Laboratory data

formula, source, unit cell volume
"Co(OH)2 (β, C6 type, P-3m1, 5 atoms per cell)", experimental, "41.2 Å³, or 8.24 Å³ per atom"
"LiNbO3 (R3c, hexagonal axes, 30 atoms per cell, powder XRD of ground crystal)", experimental, "318.6 Å³, or 10.62 Å³ per atom"
"LaZn (Pm-3m, 2 atoms per cell, diffraction)", experimental, "53.11 Å³, or 26.56 Å³ per atom"
"MnInO3 (P63cm, 30 atoms per cell, single crystal, 10 K, synchrotron single-crystal X-ray diffraction)", experimental, "344.1 Å³, or 11.47 Å³ per atom"
"Ba5Ta2Cl2O9 (P63/mmc, 36 atoms per cell, 150 K, diffraction)", experimental, "767.6 Å³, or 21.32 Å³ per atom"
"KI (Fm-3m, 8 atoms per cell)", experimental, "352.7 Å³, or 44.09 Å³ per atom"
"AgC5N6H3 (P21/c, Z = 4, 273 K, diffraction)", experimental, "643.4 Å³, or 10.72 Å³ per atom"
"PrInAu (P-62m, 9 atoms per cell, diffraction)", experimental, "215.4 Å³, or 23.93 Å³ per atom"